Computed values

| formula | symmetry | system | method | remark | result | measured |
|---|---|---|---|---|---|---|
| AuInSn | F-43m | neutral He interstitial, 24-atom cell | optB88-vdW | doubtful | density of states within about 0.4 eV of the Fermi level 0.332 states/eV per atom | - |
| orthorhombic Ti<sub>4</sub>Au<sub>4</sub>AlIn<sub>3</sub> | No. 44 | - | DFT-PBEsol | doubtful: the average over energy may be far from the value at the Fermi level itself, and can even change the other way | density of states within about 0.4 eV of the Fermi level 0.897 states/eV per atom | - |
| trigonal Ta<sub>5</sub>NbAs<sub>3</sub>P<sub>3</sub> | No. 156 | neutral arsenic vacancy defect (site 2 of 3), 36 atoms/cell | HSE12s | - | density of states within about 0.4 eV of the Fermi level 0.216 states/eV per atom | - |
| tetragonal Ti<sub>2</sub>NbMo<sub>5</sub> | No. 131 | - | DFT-r2SCAN | - | density of states within about 0.4 eV of the Fermi level 0.965 states/eV per atom; energy relative to the I4/mmm order -0.447 meV/atom | - |
| orthorhombic HfZr<sub>6</sub>In | No. 65 | P4/mmm-ordered | DFT-HSE06 | - | density of states within about 0.4 eV of the Fermi level 0.920 states/eV per atom | - |
| orthorhombic NbReMo<sub>2</sub>Se<sub>8</sub> | No. 25 | ε<sub>biax</sub> = +3% in the (010) plane, all other strains zero | DFT (LDA) | - | density of states within about 0.4 eV of the Fermi level 0.442 states/eV per atom | - |
| Hf4MoC3N2 | R-3m | - | DFT-HSE06 | - | density of states within about 0.4 eV of the Fermi level 0.193 states/eV per atom | - |
| cubic Ta<sub>2</sub>MoOs | No. 225 | - | OFR2 | - | density of states within about 0.4 eV of the Fermi level 0.304 states/eV per atom | - |
| triclinic Pt<sub>5</sub>S<sub>2</sub>Se<sub>6</sub>Te<sub>2</sub> | No. 1 | bismuth substituting for tellurium (site 1 of 2), 1 of 4 replaced | HSEsol | - | density of states within about 0.4 eV of the Fermi level 0.144 states/eV per atom | - |
| delta-Pd<sub>2</sub>Al<sub>3</sub> | No. 164 | - | SOGGA | - | density of states within about 0.4 eV of the Fermi level 0.236 states/eV per atom | - |
| LaPdSn | P31m | neutral Pd vacancy (next to 3 La and 6 Sn), 27-atom cell | r2SCAN+SOC | - | density of states within about 0.4 eV of the Fermi level 0.439 states/eV per atom | - |
| LaCo2SiGe | I4mm | - | DFT-PBEsol | doubtful: it relaxed to a cell whose proportions differ from the given one's by over 8% | density of states within about 0.4 eV of the Fermi level 0.815 states/eV per atom; highest zone-centre vibration of the computed cell 385.4 cm⁻¹; energy of mixing from LaCo2Ge2 and LaCo2Si2 in the I4/mmm structure -1.949 meV/atom | - |
| monoclinic Ti<sub>3</sub>VSi<sub>8</sub> | No. 5 | bismuth substituting for silicon (site 5 of 6), 1 of 24 replaced | DFT-HSE06 | - | density of states within about 0.4 eV of the Fermi level 0.305 states/eV per atom | - |
| monoclinic Y<sub>3</sub>Mn<sub>2</sub>Ni<sub>7</sub> | No. 12 | rhenium substituting for manganese, 1 of 6 replaced | DFT (LDA) | - | density of states within about 0.4 eV of the Fermi level 0.948 states/eV per atom; spin polarisation near the Fermi level -9.50 %; net spin moment of the cell 14.64 μB; largest spin moment on one atom 2.698 μB | - |
| L10 CoPt | P4/mmm | spins parallel | AM05 | - | density of states within about 0.4 eV of the Fermi level 1.135 states/eV per atom; spin polarisation near the Fermi level -58.76 %; largest spin moment on one atom 1.936 μB | CoPt (P4/mmm): ordered moment 1.7 μB (for Co, on a powder) |
| trigonal Sc<sub>2</sub>C | No. 164 | tungsten substituting for scandium, 1 of 18 replaced | r2SCAN+SOC | - | density of states within about 0.4 eV of the Fermi level 0.788 states/eV per atom | - |